Rb2PtC2 in P-3m1 by r²SCAN+rVV10 => volume 25.6 Å3/atom; vs experiment: volume = 26.08 Å³/atom (diffraction)
PdTeSe in P3m1 by LDA => volume 21.0 Å3/atom
zinc tetracyanoborate in P-3m1, #164 by r²SCAN+rVV10 => volume 14.9 Å3/atom
yttrium scandium oxide Y3ScO6 in R-3, #148, spin polarization neglected by PBE => volume 14.3 Å3/atom
sodium scandium tetrafluoride in Cc, #9 by r2SCAN => volume 12.1 Å3/atom; vs experiment: NaScF4 (P31): volume = 12.50 Å³/atom (293 K, diffraction)
MgSO4·5H2O in P-1, #2 by r²SCAN+D3 => volume 8.4 Å3/atom
B2 TiRu in Pm-3m, #221, at 3 GPa by PBEsol => volume 14.0 Å3/atom; vs experiment: TiRu (Pm-3m) at ambient pressure: volume = 14.47 Å³/atom (diffraction)
Co2IBr2Cl in P2221, #17 by r²SCAN+U+rVV10 => volume 29.9 Å3/atom
zinc gallium titanium nitride ZnGa2TiN4 in I-42m, #121 by r2SCAN => volume 11.7 Å3/atom
3R-tungsten disulfide by GFN1-xTB (tight binding) (remark: doubtful: it relaxed to a cell whose proportions differ from the given one's by over 8%) => volume 16.9 Å3/atom; vs experiment: volume = 17.74 Å³/atom (diffraction)
half-Heusler ScNiSb in F-43m by PBEsol => volume 18.3 Å3/atom
LuBi2O4Cl in P4/mmm, #123 by PBEsol => volume 16.1 Å3/atom; vs experiment: volume = 16.18 Å³/atom (diffraction)
calcium iron tin oxide CaFe2SnO6 in C2/c, #15 by r2SCAN => volume 12.7 Å3/atom
barium calcium lanthanum antimonide Ba2CaLaSb3 in P213, #198 by r²SCAN+rVV10 => volume 36.4 Å3/atom
niobium molybdenum nitride NbMoN2 in P63/mmc, #194 by PBEsol => volume 10.2 Å3/atom
zinc-blende SiGe in F-43m, -0.8% biaxial strain in the (001) plane by GFN1-xTB (tight binding) => volume 23.0 Å3/atom
CdCSe3 in R-3c by LDA => volume 21.8 Å3/atom
LiMg2Bi in Fm-3m by r2SCAN => volume 24.3 Å3/atom
CdBeSSe in P3m1, #156 by PET-OMAD-S (machine-learned potential) => volume 20.6 Å3/atom
Sb4Se3SI4 in Pm, #6, uniaxial [100] strain of +2% by PBE+D3(BJ) => volume 30.6 Å3/atom
potassium lanthanum ruthenium oxide KLaRu2O6 in R32, #155 by r2SCAN => volume 12.1 Å3/atom
CdIn2 in Fm-3m by PBEsol => volume 26.4 Å3/atom
InAlPAs in P3m1, #156, (0001) in-plane biaxial strain of +2.4% by PBEsol => volume 25.0 Å3/atom
white tin (tin) by PET-MAD-S 1.6 (machine-learned potential) => volume 27.6 Å3/atom; vs experiment: volume = 27.06 Å³/atom (298 K, diffraction)
NiAs-type SnCu, at 4 GPa by r2SCAN => volume 17.9 Å3/atom; vs experiment: SnCu (P63/mmc) at ambient pressure: volume = 19.33 Å³/atom (diffraction)
strontium magnesium aluminum nitride SrMg2Al2N4 in P4/m, #83 by r2SCAN => volume 12.3 Å3/atom
sodium orthotitanate in P-1, #2 by r2SCAN => volume 13.9 Å3/atom
yttrium manganite in P21/m, #11 by r²SCAN+U => volume 11.2 Å3/atom; vs experiment: YMnO3 (P63cm): volume = 12.52 Å³/atom (200 K, diffraction)
cesium barium oxide Cs2BaO2 in P-3m1, #164 by r²SCAN+rVV10 => volume 27.1 Å3/atom
wurtzite gallium nitride, (0001) in-plane biaxial strain of -1.5% by AM05 => volume 11.1 Å3/atom; vs experiment: unstrained GaN (P63mc): volume = 11.52 Å³/atom (diffraction)
tantalum triselenide in P21/m, #11 by r²SCAN+rVV10 => volume 21.9 Å3/atom
GaAl2P3 in P3m1 by PBEsol => volume 20.4 Å3/atom